Simulation summary

EuAg8Hg15B8Se32 [P-4]
functional: r²SCAN+rVV10
formation energy: -0.2 eV/atom

monoclinic Y5Sc [Cm]
functional: r2SCAN
formation energy: 0.0 eV/atom

monoclinic Ba6Zn7F26 [C2/m]
functional: r2SCAN
formation energy: -3.4 eV/atom

monoclinic Co2MnSiO6 [P2/c]
functional: r²SCAN+U
formation energy: -1.8 eV/atom

tetragonal CaCu2Ag2 [I4/mmm]
functional: r2SCAN
formation energy: -0.1 eV/atom

monoclinic Sm2SiO4Te
functional: r2SCAN
formation energy: -3.2 eV/atom

Ni2SiO4 olivine
functional: r2SCAN
formation energy: -2.0 eV/atom
measured: formation enthalpy = -2.0677 eV/atom (olivine, 298 K)

tetragonal Ba2AuIn12 [P4/nbm]
functional: r2SCAN
formation energy: -0.4 eV/atom

monoclinic HgMnSSe [Cm]
functional: PET-OMat-S (machine-learned potential)
remark: not the ground state
formation energy: -0.3 eV/atom

orthorhombic ThZrNi2InBi [Fdd2]
functional: r2SCAN
formation energy: -0.5 eV/atom

La2PdCuSi4 [Amm2]
functional: PBEsol
formation energy: -0.8 eV/atom

orthorhombic Ca2PtN2 [Immm]
functional: r2SCAN
formation energy: -0.7 eV/atom

hexagonal HfTaCAs [P6_3mc]
functional: r2SCAN
formation energy: -0.9 eV/atom

Sc2BiTe [R-3m]
functional: r²SCAN+rVV10
formation energy: -1.1 eV/atom

rhombohedral LiHF2 [R-3m]
functional: HSE06
remark: doubtful: it includes the strain energy of another functional's geometry
formation energy: -2.4 eV/atom
measured: formation enthalpy = -225.22 kcal/mol, or -2.4416 eV/atom (298 K)

K2Mg2CuAgSe4 [P-1]
functional: LDA
remark: doubtful: it includes the strain energy of another functional's geometry
formation energy: -0.9 eV/atom

rhombohedral Ti4Co3 [R-3]
functional: r2SCAN
formation energy: -0.3 eV/atom

rhombohedral Sc4RhZn2In [R-3m]
functional: r2SCAN
formation energy: -0.6 eV/atom

monoclinic Dy2O3
functional: r2SCAN
formation energy: -3.9 eV/atom
measured: Dy2O3 (α cubic, Ia-3): formation enthalpy = -1866 kJ/mol

trigonal Fe2Si [P-3m1]
functional: r2SCAN
formation energy: -0.2 eV/atom
measured: Fe2Si (phase not stated): formation enthalpy = -77.9 kJ/mol

tetragonal Ti3Co2 [P4/mmm], without spin polarization
functional: r2SCAN
formation energy: -0.2 eV/atom

Tl3Zn2SnF9 [P-3m1]
functional: r2SCAN
formation energy: -2.3 eV/atom

Nb3Cr8Si8 [Pnma]
functional: r2SCAN
formation energy: -0.4 eV/atom

monoclinic Fe2TiO4 [P2_1]
functional: r²SCAN+U
formation energy: -2.2 eV/atom
measured: Fe2TiO4 (alloy, Fd-3m): formation enthalpy = -1491 kJ/mol (298.15 K, assessed from experimental phase-equilibrium data)

orthorhombic TiPtO4 [Immm]
functional: LDA
remark: doubtful: it includes the strain energy of another functional's geometry
formation energy: -2.2 eV/atom

tetragonal BeAg2Br4 [I-42m]
functional: PET-OMAD-S (machine-learned potential)
formation energy: -0.7 eV/atom

orthorhombic Pt5PdGe3 [Amm2]
functional: r2SCAN
formation energy: -0.4 eV/atom

monoclinic Ta4Nb2Zn3C3 [C2/c]
functional: r2SCAN
formation energy: -0.4 eV/atom

hexagonal MgSb5 [P6_3/mcm]
functional: r²SCAN+rVV10
formation energy: 0.0 eV/atom

orthorhombic Ti2MnCo3 [Cmmm]
functional: r2SCAN
formation energy: -0.4 eV/atom

tetragonal Mg4NiO5 [I4/mmm]
functional: r²SCAN+U
formation energy: -2.7 eV/atom

BaAgZn2 [Cmcm]
functional: r2SCAN
formation energy: -0.2 eV/atom